DFT results

With r2SCAN, we obtain for yttrium magnesium osmium hydride (YMgOsH6) (F-43m) an E_form of -0.43 eV/atom. Calculations on N2 Se1 Th2 (P-3m1) with HSE06 yield an E_form of -2.10 eV/atom. Calculations on the W-Re-Be compound W2Re3Be (P63/mmc) with r2SCAN yield an E_form of 0.13 eV/atom. With r2SCAN, we obtain for tetragonal YC2 (I4/mmm) an E_form of -0.36 eV/atom. As measured, it has a formation enthalpy of -90.9 kJ/mol (at 298 K, by Knudsen effusion mass spectrometry). Calculations on Ag2Sn2Se3 (Cm) with PBE yield an E_form of -0.26 eV/atom. Calculations on hexagonal europium(III) chloride with r2SCAN+rVV10 yield an E_form of -2.37 eV/atom. As measured, it has a formation enthalpy of -916 kJ/mol (hexagonal). Calculations on Zr5Pb3Bi (P63/mcm) (no spin) with r2SCAN yield an E_form of -0.40 eV/atom. Calculations on tin molybdenum sulfide (SnMo3S8) (Imm2) with PBE+D3(BJ) yield an E_form of -0.66 eV/atom. Calculations on O3-NaScO2 with PBEsol yield an E_form of -2.92 eV/atom. Calculations on silver niobium chloride (AgNbCl6) (C2) with r2SCAN+rVV10 yield an E_form of -1.34 eV/atom. Calculations on tungsten trioxide (P6mm) with r2SCAN yield an E_form of -2.29 eV/atom. In the lab, WO3 (P21/c) shows a formation enthalpy of -842.9 kJ/mol. With r2SCAN, we obtain for gold technetium chloride (AuTcCl6) (P-1) an E_form of -0.71 eV/atom.